{"formula": "inverse Heusler Fe2CoSi", "sg": "F-43m, #216", "case": "+1.5% equibiaxial strain in (001), other strain components zero", "xc": "HISS", "remark": "doubtful: the run may have ended in a false, metastable or unconverged electronic or spin state", "magnetization M [Bohr magnetons per atom]": 1.82, "experiment": "unstrained Fe2CoSi (inverse Heusler Xa (Hg2CuTi type), F-43m): saturation moment per atom 1.248 μB"}
{"formula": "Cd3SbBr2Cl", "sg": "Pm, #6", "xc": "r2SCAN+rVV10", "D_calc [g cm⁻³]": 4.65, "decomposition energy (negative if stable) [meV per atom]": 77, "cohesive energy (E_coh) [eV per atom]": 2.28}
{"formula": "Zr6Sn3C4", "sg": "P63/mmc", "case": "(0001) surface", "xc": "r²SCAN", "E_surf [J/m2]": 0.70}
{"formula": "Ti4Al2CO", "sg": "P-3m1, #164", "xc": "r²SCAN", "reflectivity for light of wavelength 450 nm [%]": 46, "reflectivity for light of wavelength 550 nm [%]": 52, "reflectivity for light of wavelength 633 nm [%]": 50, "reflectivity for light of wavelength 650 nm [%]": 51}
{"formula": "L21 ScCu2In", "case": "-2% biaxial strain parallel to (001)", "xc": "HSE", "lowest optical phonon frequency at Γ (imaginary shown as negative) [cm-1]": 121.4}
{"formula": "orthorhombic LaScO3", "sg": "Pnma, #62", "case": "+2.4% [010] uniaxial strain, lateral dimensions fixed", "xc": "r²SCAN", "lowest optical phonon frequency at Γ (imaginary shown as negative) [cm-1]": 89.68, "mean electronic dielectric constant ε_∞": 4.613, "long-wavelength refractive index n_∞ averaged over polarisation directions": 2.148, "experiment": "LaScO3 (Pnma): refractive index 2.15 (film, ellipsometry at 400 nm)"}
{"formula": "Bi2O2Te", "sg": "I4/mmm, #139", "case": "O vacancy, under the most favorable growth conditions for the defect", "xc": "r2SCAN with HSE06 band edges", "remark": "further charges may be stable", "defect formation enthalpy with the Fermi energy at midgap [eV]": 0.82}
{"formula": "Ti3Sn", "sg": "Pm-3m, #221", "xc": "r²SCAN", "magnetization M [Bohr magnetons per atom]": 1.00}
{"formula": "La4Mn3TiO12", "sg": "P-1", "xc": "r2SCAN+U", "second-order elastic constant C11 [GPa]": 266, "second-order elastic constant C12 [GPa]": 105, "second-order elastic constant C13 [GPa]": 134, "second-order elastic constant C22 [GPa]": 173, "second-order elastic constant C23 [GPa]": 124, "second-order elastic constant C33 [GPa]": 252}
{"formula": "B2 IrGa (111)", "case": "top layer a half-occupied layer of Ir, then Ga", "xc": "r²SCAN", "surface relaxation Δz of the outer Ir atoms (relative to the slab center, outward positive) [Å]": -0.39}
{"formula": "Y2Te4O11", "sg": "C2/c, #15", "xc": "r²SCAN", "n-type DOS effective mass [mₑ]": 4.3, "effective conduction band density of states (300 K) [cm^-3]": 2.2e+20, "energy separation between the two lowest conduction bands [eV]": 0.00, "effective mass of a hole (m*_h) [mₑ]": 2.5, "hole DOS mass m_dh [mₑ]": 2.9, "effective density of states in the valence band at 300 K [cm^-3]": 1.2e+20}
{"formula": "Ba4Ga2O7", "sg": "P21/c, #14", "case": "K incorporated on the Ba sublattice, crystallographic site 4e, x/a = 0.25, y/b = 0.55, z/c = 0.79", "xc": "HSE", "remark": "further charges may be stable", "(+/0) thermodynamic transition level above the valence band edge [eV]": 0.52, "(+/0) thermodynamic transition level below the conduction band edge [eV]": 4.53, "(0/-) thermodynamic transition level above the valence band edge [eV]": 0.63, "(0/-) thermodynamic transition level below the conduction band edge [eV]": 4.42}
{"formula": "C10H8Cl2O4", "sg": "P-1", "xc": "r2SCAN+rVV10", "energy above the convex hull [meV per atom]": 263, "cohesive energy (E_coh) [eV per atom]": 4.94, "D_calc [g cm⁻³]": 1.71}
{"formula": "Ta6W5Mo", "sg": "Immm, #71", "xc": "HISS", "theoretical E_g [eV]": 0.00}
{"formula": "Rb4Ge(P2Se6)2", "sg": "Pca21, #29", "xc": "LAK", "formation energy [eV per atom]": -0.64}
{"formula": "WPt2Cu", "sg": "P4/mmm, #123", "case": "+0.75% biaxial strain parallel to (100)", "xc": "GGA-PBEsol", "lowest optical phonon frequency at Γ (imaginary shown as negative) [cm-1]": 98.35}